Compound  Symmetry  Case  Method  Volume [Å3/atom]  lab value
carbon (C)  No. 227  at 4 GPa  GGA-PBEsol  5.6  C (Fd-3m) at ambient pressure: volume 5.67 Å³/atom (diffraction)
thallium tungstate (Tl2WO4)  No. 164  -  HSE  21.1  -
PdLa  No. 63  -  r2SCAN+rVV10  25.2  -
ordered Sn0.5Ge0.25Si0.25  No. 115  +2.4% biaxial strain in the (001) plane  GFN1-xTB (tight binding)  28.4  -
Cu2PbSiS4  No. 152  -  r2SCAN+rVV10  19.7  -
B20 PtAl  P213  -  DFT-LDA  14.2  -
Bi4OsBr2  No. 12  -  r2SCAN+rVV10  31.8  -
Mo3Al8  C2/m  -  GGA-PBE  15.2  -
K8SeS3  Pm-3m  -  PET-OMAD-S (machine-learned potential)  33.8  -
Fe2Ni3O6  No. 12  -  r2SCAN+U  10.0  -
B19 IrW  -  -0.75% biaxial strain in the (001) plane  GGA-PBEsol  14.6  unstrained IrW (Pmma): volume 14.78 Å³/atom (diffraction)
Mn2NaHO2  No. 44  -  r²SCAN  13.0  -
zinc-blende boron nitride  -  at 6 GPa  PBE+D3  5.8  BN (F-43m) at ambient pressure: volume 5.91 Å³/atom (diffraction)
Mg6SbAsN2  P4/mmm  -  HSE  15.6  -
rock-salt SrS  Fm-3m  +3.6% uniaxial strain along [111]  DFT-LDA  26.2  unstrained SrS (Fm-3m): volume 27.26 Å³/atom (diffraction)
MgCa2Li  No. 225  -  r²SCAN  31.9  -
TlPF6Kr2  No. 225  -  r²SCAN  19.7  -
RuMnLiBr6  No. 5  -  r2SCAN+U+rVV10  26.0  -
IrSnCs2O6  No. 164  -  r²SCAN  19.7  -
BeNi4Y  No. 187  -  r2SCAN+rVV10  12.7  -
Bi2Ba2O2Se3  No. 12  -  r2SCAN+rVV10  26.3  Bi2Ba2O2Se3 (P21/c): volume 26.45 Å³/atom (295 K, diffraction)
Cu6AuPt  No. 225  -  EAM (force field)  12.4  -
RaMn2O4  Cmmm  -  r²SCAN  13.8  -
hcp hafnium  -  -  GGA-PBE  22.6  volume 22.38 Å³/atom (diffraction)
PbBeB2O5  P21/c  -  r²SCAN  10.2  -
hübnerite (manganese tungstate)  -  -  r2SCAN+U+rVV10  11.5  volume 11.58 Å³/atom (diffraction)
GaTa2C MAX phase  No. 194  -  GGA-PBEsol  14.0  -
NaPCO  No. 160  -  DFT-LDA  18.5  -
Ga2La  No. 191  -  GGA-PBE  24.3  volume 23.72 Å³/atom (293 K, diffraction)
Al3AuMg2  No. 166  -  r²SCAN  17.9  -
ScCa2LiO4  No. 5  -  r²SCAN  12.0  -
CaAlSiH  P3m1  -  PET-MAD-S 1.6 (machine-learned potential)  17.4  -